First-principles data

* tetragonal Rh$_{3}$CoTi$_{4}$ [P4/mmm]: r2SCAN distance to the convex hull 16 meV per atom, atomisation energy per atom 5.67 eV atom⁻¹, density of states at the Fermi energy 0.89 per eV per atom, γ$_{bare}$ 16.80 mJ/(mol K²), density 8.07 g cm⁻³
* rhombohedral VGa$_{3}$O$_{7}$ [R3m]: r2SCAN C$_{V}$ at 50 K 31 J/(mol K), C$_{V}$ at 100 K 82 J/(mol K), C$_{V}$ at 200 K 158 J/(mol K), C$_{V}$ at 298 K 200 J/(mol K), C$_{V}$ at 600 K 249 J/(mol K), C$_{V}$ at 1000 K 264 J/(mol K)
* triclinic C$_{10}$H$_{12}$O$_{14}$Y$_{2}$ [P$\bar{1}$]: r2SCAN+rVV10 S$_{vib}$ at 50 K 46 J/(mol K), S$_{vib}$ at 100 K 141 J/(mol K), S$_{vib}$ at 200 K 327 J/(mol K), S$_{vib}$ at 298 K 483 J/(mol K), S$_{vib}$ at 600 K 866 J/(mol K), S$_{vib}$ at 1000 K 1231 J/(mol K)
* Mn3Fe3PtCo [P4mm], +1.5% biaxial strain in the (001) plane: PBEsol+DMFT γ 92.16 mJ/(mol K²)
* tetragonal CrMgSe$_{2}$ [P4/mmm]: r2SCAN distance to the convex hull 27 meV per atom, atomisation energy per atom 3.63 eV atom⁻¹, density of states at the Fermi energy 0.20 per eV per atom, γ$_{bare}$ 1.88 mJ/(mol K²), density 4.95 g cm⁻³
* trigonal SnV$_{2}$S$_{4}$Se$_{2}$ [P3m1]: PBEsol+DMFT γ 30.771 mJ/(mol K²)
* TiTa5 [P21/m]: PBEsol+DMFT γ 24.342 mJ/(mol K²)
* cubic Rh$_{3}$Te$_{4}$ [Fd$\bar{3}$m]: r2SCAN distance to the convex hull 18 meV per atom, atomisation energy per atom 4.04 eV atom⁻¹, density of states at the Fermi energy 0.62 per eV per atom, γ$_{bare}$ 10.29 mJ/(mol K²), density 8.22 g cm⁻³, formation energy per atom including spin-orbit coupling -0.400 eV atom⁻¹
* Nb2AlSiGe [Imm2]: PBEsol+DMFT γ 5.915 mJ/(mol K²)
* Zn$_{2}$SiO$_{4}$ phase II: first-order quasi-harmonic phonons in HSE06 (with r2SCAN's k-mesh correction) orientationally averaged CLTE at T = 300 K calculated with HSE06 2.6 ×10⁻⁶ K⁻¹, average linear CTE (300–1000 K, HSE06) 4.0 ×10⁻⁶ K⁻¹, HSE06-calculated mean Grüneisen constant at 300 K 0.44, isochoric temperature derivative of pressure at 300 K from the HSE06 hybrid functional 1.13 MPa/K, Reuss bound on the bulk modulus at 300 K calculated with the HSE06 hybrid functional 143.5 GPa, heat capacity at constant pressure at 300 K by HSE06 123.2 J/(mol K) [experimental value: Zn2SiO4 (R-3): heat capacity = 123.3 J/(mol K) (298.15 K, evaluated compilation); Zn2SiO4 (willemite, R-3): linear thermal expansion coefficient = 0.8 10⁻⁶/K (300 K, average over axes), Grüneisen parameter = 0.52 (high-temperature limit, thermal expansion)]
* tetragonal ZnNi$_{6}$Ti [P4/mmm]: r2SCAN distance to the convex hull 5 meV per atom, atomisation energy per atom 4.55 eV atom⁻¹, density of states at the Fermi energy 0.69 per eV per atom, γ$_{bare}$ 13.04 mJ/(mol K²), density 8.63 g cm⁻³
* amorphous Ag11Te89: r2SCAN+rVV10 (remark: a learned potential made the glass) vibrational entropy (300 K) 6.25 k_B per atom, zero-point energy (ZPE) 15.6 meV per atom
* hexagonal AlSc$_{2}$ [P6$_{3}$/mmc]: r2SCAN S$_{vib}$ at 50 K 6.0 J/(mol K), S$_{vib}$ at 100 K 25.8 J/(mol K), S$_{vib}$ at 200 K 63.0 J/(mol K), S$_{vib}$ at 298 K 89.7 J/(mol K), S$_{vib}$ at 600 K 139.8 J/(mol K), S$_{vib}$ at 1000 K 177.6 J/(mol K)
* hexagonal V$_{3}$N [P6$_{3}$22]: PBEsol+DMFT γ 17.692 mJ/(mol K²)
* tetragonal SnCaS$_{2}$F [P4/nmm]: r2SCAN+rVV10 C$_{V}$ at 50 K 27.5 J/(mol K), C$_{V}$ at 100 K 68.0 J/(mol K), C$_{V}$ at 200 K 103.0 J/(mol K), C$_{V}$ at 298 K 114.0 J/(mol K), C$_{V}$ at 600 K 122.0 J/(mol K), C$_{V}$ at 1000 K 123.5 J/(mol K)
* monoclinic Sn$_{2}$Au$_{4}$Ca$_{3}$ [C2/m]: r2SCAN distance to the convex hull 32 meV per atom, atomisation energy per atom 3.70 eV atom⁻¹, density of states at the Fermi energy 0.39 per eV per atom, γ$_{bare}$ 8.19 mJ/(mol K²), density 8.94 g cm⁻³, formation energy per atom including spin-orbit coupling -0.770 eV atom⁻¹
* tetragonal Pt$_{4}$NiSr$_{2}$Si$_{3}$ [P$\bar{4}$m2]: r2SCAN distance to the convex hull 103 meV per atom, atomisation energy per atom 5.35 eV atom⁻¹, density of states at the Fermi energy 0.51 per eV per atom, γ$_{bare}$ 12.0 mJ/(mol K²), density 10.03 g cm⁻³, formation energy per atom including spin-orbit coupling -0.837 eV atom⁻¹
* CuSn with Fe on 2 of 10 Cu sites and Sb on 2 of 10 Sn sites: r2SCAN reaction volume change ΔV/V$_{0}$ (elements → compound) -6.14 %, formation enthalpy -0.00228 eV/atom, energy relative to the lowest-energy decomposition products 0.039 eV/atom
* NiSn with platinum occupying 3 out of 10 nickel sites: r2SCAN reaction volume change ΔV/V$_{0}$ (elements → compound) -8.74 %, formation enthalpy -0.3988 eV/atom, energy relative to the lowest-energy decomposition products -0.0070 eV/atom
* tetragonal Mn$_{5}$VNb$_{2}$B$_{2}$ [P4/mbm]: r2SCAN distance to the convex hull 109 meV per atom, atomisation energy per atom 4.89 eV atom⁻¹, density of states at the Fermi energy 0.52 per eV per atom, γ$_{bare}$ 12.2 mJ/(mol K²), density 7.52 g cm⁻³
* Ta2GaB [P63/mmc]: r2SCAN distance to the convex hull 72 meV per atom, atomisation energy per atom 6.78 eV atom⁻¹, density of states at the Fermi energy 0.21 per eV per atom, γ$_{bare}$ 2.00 mJ/(mol K²), density 12.38 g cm⁻³, formation energy per atom including spin-orbit coupling -0.550 eV atom⁻¹
* L12 Pd$_{3}$Ti: PBEsol+DMFT γ 3.912 mJ/(mol K²)
* triclinic Os$_{2}$NiCsO$_{8}$ [P$\bar{1}$]: r2SCAN+U distance to the convex hull 107 meV per atom, density of states at the Fermi energy 0.47 per eV per atom, γ$_{bare}$ 13.4 mJ/(mol K²), density 5.56 g cm⁻³, formation energy per atom including spin-orbit coupling -1.258 eV atom⁻¹
* orthorhombic PtHoGe$_{2}$ [Immm]: r2SCAN (remark: 4f levels left out) distance to the convex hull 10 meV per atom, density of states at the Fermi energy 0.26 per eV per atom, γ$_{bare}$ 2.48 mJ/(mol K²), density 10.99 g cm⁻³, formation energy per atom including spin-orbit coupling -0.910 eV atom⁻¹